Tc (Fm-3m) / PET-OMAD-S (machine-learned potential) / average linear thermal expansion coefficient at 300 K: 6.702 ppm/K / Grüneisen parameter at 300 K: 1.898 / isobaric heat capacity Cp at T = 300 K: 24.20 J/(mol K) / entropy at 298.15 K: 35.80 J/(mol K) [experimental value: Tc (P63/mmc): heat capacity = 24 J/(mol K) (298 K); Tc (hcp, P63/mmc): linear thermal expansion coefficient = 8.06 10⁻⁶/K]
L12 AuCu3 / PET-OMAD-S (machine-learned potential) / average linear thermal expansion coefficient at 300 K: 17.33 ppm/K / Grüneisen parameter at 300 K: 2.534 / isobaric heat capacity Cp at T = 300 K: 99.20 J/(mol K) / entropy at 298.15 K: 145.40 J/(mol K) [experimental value: linear thermal expansion coefficient = 15.9 10⁻⁶/K (Cu3Au I, ordered, 293 K), heat capacity = 24.5 J/(mol K) for Cu0.75Au0.25 (298.15 K, isothermal calorimetry), standard entropy = 37.15 J/(mol K) for Cu0.75Au0.25 (S(298.15 K) - S(0) from isothermal calorimetry)]
Au, external pressure of 6 GPa / PBE / average linear thermal expansion coefficient at 300 K: 13.83 ppm/K / Grüneisen parameter at 300 K: 3.056 / isobaric heat capacity Cp at T = 300 K: 25.63 J/(mol K) / entropy at 298.15 K: 47.98 J/(mol K) [experimental value: Au (Fm-3m) at ambient pressure: linear thermal expansion coefficient = 14 10⁻⁶/K (bonding wire), Grüneisen parameter = 2.95 (295 K, thermodynamic definition), standard entropy = 48 J/(mol K) (300 K, calorimetry); Au (fcc, Fm-3m) at ambient pressure: heat capacity = 25.5 J/(mol K) (273 to 373 K)]
NaMgAs (P4/nmm) / PET-OMAD-S (machine-learned potential) / average linear thermal expansion coefficient at 300 K: 31.28 ppm/K / Grüneisen parameter at 300 K: 1.803 / isobaric heat capacity Cp at T = 300 K: 74.01 J/(mol K) / entropy at 298.15 K: 104.16 J/(mol K)